We ran HSE06 hybrid DFT on SrCaLi (P4/nmm) (remark: without LO-TO splitting) and found that its highest zone-center phonon frequency is 242 cm⁻¹.
When CdZnSe2 (Cm) is calculated with r2SCAN+rVV10 (remark: without LO-TO splitting), the highest zone-center phonon frequency is 218 cm⁻¹.
When Cu3Au-type CrPt3 (+0.75% biaxial strain in the (001) plane) is calculated with DFT (PBEsol) (remark: without LO-TO splitting), the highest zone-center phonon frequency is 206 cm⁻¹.
We ran EAM (force field) on AgTi4 (I4/mmm) (remark: without LO-TO splitting) and found that its highest zone-center phonon frequency is 270 cm⁻¹.
When Ca5(AsO4)3F (P-1) is calculated with r2SCAN meta-GGA (remark: without LO-TO splitting), the highest zone-center phonon frequency is 900 cm⁻¹.
When unstrained BN (hexagonal, AA' stacking, P63/mmc) is measured, the highest zone-centre phonon is 1366 cm⁻¹ (Raman spectroscopy). When h-BN (P63/mmc) (+4.5% shear strain between [0001] and [1-100]) is calculated with GFN1-xTB (tight binding) (remark: doubtful: the differences between the cells may be largely numerical noise or rounding; without LO-TO splitting), the highest zone-center phonon frequency is 1254 cm⁻¹.
We ran r2SCAN meta-GGA on YGa4BN6 (P3m1) (remark: without LO-TO splitting) and found that its highest zone-center phonon frequency is 1096 cm⁻¹.
We ran r2SCAN+D3(BJ)-ATM on K3LuNb2O8 (P-3m1) (remark: without LO-TO splitting) and found that its highest zone-center phonon frequency is 902 cm⁻¹.
When In2GaN3 (P-3m1) (at 15 GPa) is calculated with r2SCAN meta-GGA (remark: without LO-TO splitting), the highest zone-center phonon frequency is 643 cm⁻¹.
We ran PET-OMat-S (machine-learned potential) on Fe2CoPtNi2 (P4mm) (-0.8% biaxial strain in the (110) plane) (remark: without LO-TO splitting) and found that its highest zone-center phonon frequency is 270 cm⁻¹.
We ran HSE06 hybrid DFT on MgAuZn2 (P4/mmm) (remark: without LO-TO splitting) and found that its highest zone-center phonon frequency is 260 cm⁻¹.
We ran DFT (PBEsol) on stannite-type Cu2ZnGeSe4 (+3.6% shear strain between [001] and [100]) (remark: without LO-TO splitting) and found that its highest zone-center phonon frequency is 261 cm⁻¹.
When Be6S5O (P31m) is calculated with DFT (PBEsol) (remark: without LO-TO splitting), the highest zone-center phonon frequency is 678 cm⁻¹.
When Na6PbO5 (I4mm) is calculated with r2SCAN meta-GGA (remark: without LO-TO splitting), the highest zone-center phonon frequency is 554 cm⁻¹.
We ran r2SCAN+rVV10 on InTeF (P21/m) (remark: has imaginary modes; without LO-TO splitting) and found that its highest zone-center phonon frequency is 402 cm⁻¹.
We ran DFT (PBEsol) on WMoSiGe3 (Cm) (remark: without LO-TO splitting) and found that its highest zone-center phonon frequency is 349 cm⁻¹.